Compound, Symmetry, Case, Theory, Remark, Result, experiment
dicobalt silicide (Co₂Si), "Pnma, orthorhombic", -, r2SCAN+rVV10, -, volume 10.4 Å³/atom, volume = 10.89 Å³/atom (diffraction)
CrFeIr₂, "Pmmm, orthorhombic", -, TM, doubtful: it relaxed to a cell whose proportions differ from the given one's by over 8%, volume 12.8 Å³/atom, -
Ni3Cu, Cmmm, -, r²SCAN, -, unscreened plasma energy of free electrons 6.91 eV; least unscreened plasma energy over polarisations 6.29 eV; lowest plasmon 4.91 eV; width of clear window above plasmon 0.00 eV; plasmonic quality −ε1/ε2 at 633 nm 0.69; sunlight absorbed by an opaque piece 27 %, -
Ti₃TaRu₄, "P4/mmm, tetragonal", "(110) surface plane, 4.3-Å-thick slab", GGA-PBEsol, -, surface energy 2.56 J/m2, -
TiAl₂, "Cmmm, orthorhombic", -, r²SCAN, -, mean interband ε2 from 800 to 2500 nm 36, -
C₁₂H₁₂FN₅O₃, "P1̄, triclinic", -, r2SCAN+rVV10, -, formation energy -0.33 eV/atom, -
CaHfPd₂, "P4/mmm, tetragonal", -, r²SCAN, -, states at Fermi level with spin-orbit coupling 0.57 per eV per atom, -
trivanadium heptaoxide (V₃O₇), "I4/mmm, tetragonal", -, r²SCAN, -, formation energy -2.53 eV/atom, V3O7 (C2/c): formation enthalpy = -2.4127 eV/atom (298 K)
NaRa₂PuO₆, "Fm3̄m, cubic", -, r2SCAN+U, -, net magnetic moment 0.00 μB/atom, -
Ca₅MoN₅, "Pbcm, orthorhombic", -, r²SCAN, -, elastic constant (C44) 45.1 GPa; elastic constant (C55) 52.6 GPa; elastic constant (C66) 49.9 GPa, -
spinel Tm₂MgSe₄, -, -, r2SCAN+rVV10, -, bulk modulus 61 GPa, -
PbLa₂Br₈, "C2/m, monoclinic", -, r2SCAN+rVV10, -, "electrons per atom (filled shells, Br 4p) 5.4; band centre from the valence band top (filled shells, Br 4p) -1.88 eV", -
Nb₄GaSiC₂, "P6̄m2, hexagonal", -, r²SCAN, "metallic, and in good metals electrons carry most of the heat", bulk over shear modulus 1.92; longitudinal sound speed 6.85 km/s; transverse sound speed 3.79 km/s; mean sound speed 4.23 km/s; Debye temperature 520 K; minimum lattice thermal conductivity 1.4 W/(m K), -
Na₂HfSeS₂, "C2/m, monoclinic", -, r2SCAN with spin–orbit coupling, -, valence split off energy 0.30 eV; valence spin splitting 0.00 meV; valence spin splitting coefficient α 0.00 eV Å; conduction spin splitting 0.00 meV; conduction spin splitting coefficient α 0.00 eV Å, -
Mg4TaPN6, Cm, -, GGA-PBEsol, -, volume 12.1 Å³/atom, -
B1 magnesium monoxide, -, -, revPBE, -, electronic permittivity 3.25, electronic permittivity = 2.95 (square of refractive index)